DFT results

When orthorhombic SiB2O5 (P212121) is calculated with r²SCAN, the shear modulus G is 116 GPa and the E-modulus is 280 GPa. We ran r²SCAN on orthorhombic Cu5Au (Amm2) and found that its unscreened plasma frequency is 7.68 eV, its rms electron group velocity at E_F is 9.63 ×10⁵ m/s, its λ × ρ_0 is 8.50 ×10⁻¹⁶ Ω m², its ω_p,min is 7.03 eV, its largest principal plasma frequency is 8.27 eV and its ρ × λ (best axis) is 7.91 ×10⁻¹⁶ Ω m². When C15 TaCo2 (Fd-3m) is calculated with r²SCAN, the L* (CIELAB colour) is 81, the colour parameter a* is 2, the b* coordinate in CIELAB colour space is 2 and the CIELAB chroma C* is 3. When rhombohedral Sb2O3F3 (R32) is calculated with r2SCAN+rVV10, the bulk modulus B is 38 GPa. We ran r²SCAN on tetragonal BiSc3Te2 (I4/mmm) and found that its resistivity at 300 K with current parallel to a is 53 μΩ·cm and its resistivity ρ_c at T = 300 K is 39 μΩ·cm. When trigonal Hg2CdTe2S (P3m1) is calculated with HSE, the computed smallest direct band-gap energy E_g,dir is 0.17 eV and the computed SOC-corrected band gap is 0.00 eV. When orthorhombic yttrium tungstate (Pbcn) is calculated with r2SCAN, of the electrons alone, at long wavelengths, the index of refraction is 1.629 and the refractive index anisotropy (Δn) is 0.020. When trigonal RaAs2O6 (P-31m) (uniaxial [1-100] strain of +2.4%) is calculated with r²SCAN, the strain energy is 4.479 meV per atom and the longitudinal stress in uniaxial tension (+) or compression (−) is 4.475 GPa. We ran r2SCAN+rVV10 on cubic K6PbI8 (Fm-3m) and found that its Pb–I nearest-neighbor distance is 3.26 Å and its K–I nearest-neighbor distance is 3.48 Å. When monoclinic silver carbonate(10-1) surface (terminated by 2 O, with C beneath, from the bulk band edges) is calculated with r²SCAN, the E_vac − E_VBM is 5.2 eV. When tetragonal CaEu5Zn4Ga2 (I4/mmm) is calculated with r²SCAN, the volume is 26 Å³ per atom. When monoclinic Rb2Ac2PaS6 (C2/m) is calculated with r2SCAN+rVV10, the effective mass of holes at 3° to the a-axis is 44 m_e. When tetragonal aluminum nitride (AlN) (P42/mnm) (under biaxial strain of +1% in the (110) plane) is calculated with r²SCAN (remark: without LO-TO splitting), the highest phonon wavenumber at q = 0 (without LO–TO splitting) is 820 1/cm. Experimentally, AlN (F-43m) has a highest zone-centre phonon of 646 cm⁻¹ (film, infrared spectroscopic ellipsometry). We ran r2SCAN shifted to the HSE06 gap on tetragonal Na4ThW4O16 (I41/a) and found that its refractive index for 589 nm light polarised normal to the c axis is 1.85 and its refractive index for 589 nm light polarised parallel to the c-axis is 1.84. When Al vacancy in Sr3Al2As4 (C2/c) is calculated with r2SCAN+rVV10 with HSE06 band edges (remark: further charges may be stable), the (+/3+) charge transition level above the VBM is 0.07 eV, the (+/3+) charge transition level below the CBM is 1.71 eV, the (3-/2-) charge transition level above the VBM is 0.82 eV and the (3-/2-) charge transition level below the CBM is 0.95 eV. We ran r2SCAN, averaged at 300 K, over all directions on rhombohedral aluminum monoselenide (AlSe) (R3m) and found that its average hole effective mass is 0.71 m_e.